DFT results

Crystal	Space group	System	Method	Calculated smallest direct gap [eV]	measured
germanium diselenide	I-42d, no. 122	+1.6% (001) biaxial strain	evGW@r²SCAN	3.541	unstrained GeSe2 (P21/c): band gap = 2.5 eV (crystalline)
aluminum telluride	P3m1, no. 156	-	DD-RSH-CAM	1.655	Al2Te3 (hexagonal, P63mc): band gap = 2.3 eV
C2HCl5	Pnma, no. 62	at a pressure of 1.5 GPa	mTASK	5.906	-
SiO2	P212121	+1% biaxial strain in the (001) plane	HSE06 hybrid DFT	7.359	unstrained SiO2 (P42/mnm): optical gap = 8.75 eV (single crystal, 290 K, optical absorption threshold)
lithium hexafluorotitanate	P-31m, no. 162	-	DFT (PBEsol)	4.868	-
TaLiSe2	P-6m2, no. 187	-	HSE06 hybrid DFT	1.956	-
Ag2CaI4	C2/m	-	DD-r²SCANH	4.033	-
2H-WSe2	P63/mmc	+1.5% shear strain between [11-20] and [0001]	r²SCAN+D3(BJ)	1.613	unstrained WSe2 (2H, P63/mmc): smallest direct gap = 1.73 eV